With WC, we obtain for Sc2SbSe (P4/mmm, no. 123) an electronic DOS in a window of about ±0.2 eV centered on the Fermi energy of 0.482 states/eV per atom and a Fermi-surface average of vF of 5.263 10⁵ m/s.

Calculations on a (111)-oriented surface of bismuth copper selenide BiCu3Se4 (I-42m, no. 121) with r²SCAN yield a surface energy σ of 0.32 J m-2.

With r²SCAN, we obtain for intermetallic Zn2Ga3 (P-3m1, no. 164) a mean atoms-in-molecules (AIM) basin volume for Zn of 15.9 Å3 and a mean atoms-in-molecules (AIM) basin volume for Ga of 19.0 Å3.

With r2SCAN+rVV10, we obtain for Mg2Sn(111) on SrHfO3(010) an ideal work of separation of 1.25 J m-2, a shortest distance across the interface of 2.06 Å and an interface dipole Δ of 1.41 eV.

With HISS, we obtain for the (010) surface of Pb4SnSe2Te3 (Imm2) (9.5 Å film) a calculated direct band gap of 1.327 eV.

Calculations on molybdenum diphosphide (Cmc21, no. 36) with DFT-LDA yield a calculated VBM–CBM gap of 0.00 eV. Experiment gives MoP2 (Cmc21) a band gap of 0 eV (orthorhombic Cmc21, metallic, no gap).

Calculations on La3CuGaSe7 (P63) with r2SCAN+rVV10 yield a La 5d orbital occupancy per atom of 1.8, a La 4f orbital occupancy per atom of 0.2, a barycentre of the filled part of the La 4f band referenced to the Fermi energy of -1.24 eV, a Cu 3d orbital occupancy per atom of 9.7, a barycentre of the filled part of the Cu 3d band referenced to the Fermi energy of -1.87 eV and a Ga 4s orbital occupancy per atom of 1.0.

Calculations on intermetallic Y4ScMg5 (P4/mmm, no. 123) with r²SCAN yield a stiffness coefficient c11 of 62.5 GPa, a stiffness coefficient c12 of 35.4 GPa, a stiffness coefficient c13 of 38.7 GPa, a stiffness coefficient c33 of 60.5 GPa, a stiffness coefficient c44 of 47.8 GPa and a stiffness coefficient c66 of 45.1 GPa.